Simulation summary

| compound | symmetry | observed | method | volume per atom [Å3/atom] |
|---|---|---|---|---|
| LiNpSbS4 | Imma | - | r2SCAN+rVV10 | 25 |
| V4Al3 | I4/mmm | - | r2SCAN meta-GGA | 14 |
| KTiF2Cl2 | P4/mmm | - | SevenNet-0 (machine-learned potential) | 22 |
| Fe2AlCl8 | C2/m | - | r2SCAN+U+rVV10 | 25 |
| ScTaCoRu | F-43m | - | r2SCAN meta-GGA | 15 |
| UO$_2$(O$_2$)·4H$_2$O | #15 | volume = 9.79 Å³/atom (diffraction) | r2SCAN+rVV10 | 9 |
| Pd9In2Sb | P4/mmm | - | r2SCAN meta-GGA | 16 |
| CoRu$_7$W$_2$ | #156 | - | SevenNet-0 (machine-learned potential) | 14 |